First-principles data

compound; space group; functional; remark; formation energy [eV per atom]; experiment
monoclinic NbI3F2; P2_1/m, No. 11; r²SCAN+D4; -; -1.60; -
Nb2VAu; Ama2; DFT-PBE; -; -0.07; -
tetragonal K5Te3; I4/m, No. 87; r²SCAN+rVV10; -; -1.18; -
monoclinic ordered TaAs0.25P0.75; C2, No. 5; DFT-PBEsol; -; -0.90; -
tetragonal SnS (stannous sulfide); P4/nmm, No. 129; r²SCAN+rVV10; -; -0.46; SnS (Pnma): formation enthalpy = -100 kJ/mol, or -0.518 eV/atom (298 K)
rhombohedral BiSbSeTe2; R3m, No. 160; DFT (LDA); doubtful: it includes the strain energy of another functional's geometry; -0.25; -
cubic K2TeBr6; Fm-3m; r²SCAN+rVV10; -; -1.13; -
tetragonal YAl2B2; I4/mmm, No. 139; DFT-r2SCAN; -; -0.30; -
orthorhombic Zr2Pt2BeSi; Pmc2_1, No. 26; DFT-r2SCAN; -; -1.07; -
tetragonal GaSi2As; I-42d, No. 122; r²SCAN+rVV10; -; 0.00; -
trigonal GaAlBP3; P3m1, No. 156; DFT-PBEsol; -; -0.23; -
triclinic Hg4SO4; P1, No. 1; DFT-r2SCAN; -; -0.79; -
trigonal MgBeZnAs2; P3m1, No. 156; r²SCAN+rVV10; -; -0.39; -
orthorhombic Mg4HgIn; Pmmm, No. 47; DFT-r2SCAN; -; -0.12; -
rhombohedral SrCdHf2O6; R3, No. 146; r²SCAN+rVV10; -; -3.26; -
orthorhombic Na2Au; Cmcm, No. 63; DFT-r2SCAN; -; -0.10; -
tetragonal Y2Sb2TeI; P4/nmm, No. 129; DFT-PBE; -; -1.05; -
orthorhombic Ag3Sn; Pmm2, No. 25; DFT-r2SCAN; -; 0.07; Ag3Sn (Pmmn): formation enthalpy = -16.8 kJ/mol (298 K)
monoclinic LiVCl3; C2/m, No. 12; r²SCAN+U+rVV10; -; -1.77; -
Pb2ZnSe2Te; I4/mmm; WC; doubtful: it includes the strain energy of another functional's geometry; -0.36; -
cubic NaPt3H4; Pm-3n, No. 223; DFT-r2SCAN; -; -0.06; -
CsOH·4H2O; P1; DFT-PBE; -; -1.10; -
rhombohedral MoBeB2; R-3m, No. 166; DFT-PBE; -; -0.05; -
MnO(OH); Cc; r²SCAN+U+rVV10; -; -1.65; MnO(OH) (monoclinic, P21/c): formation enthalpy = -577 kJ/mol (298 K)
monoclinic ScC (scandium monocarbide); C2/m, No. 12; DFT-r2SCAN; -; -0.54; -
cubic Fe3AlH; Pm-3m, No. 221; DFT-r2SCAN; -; -0.12; -
TiCo; P-6m2; DFT-PBEsol; -; -0.04; TiCo (Pm-3m): formation enthalpy = -82.6 kJ/mol (298 K, direct synthesis calorimetry)
orthorhombic SrSn2GeSe4; Cmmm, No. 65; r²SCAN+rVV10; -; -0.81; -
NaLaZr2O6; Imm2; DFT-r2SCAN; -; -3.45; -
monoclinic MgPtAu2O4; P2/m, No. 10; DFT-r2SCAN; -; -1.03; -
Mn2HfMoO6; R3; r²SCAN+U; -; -2.53; -
ZrTa3C4; Pmmm; MS2; doubtful: it includes the strain energy of another functional's geometry; -0.68; -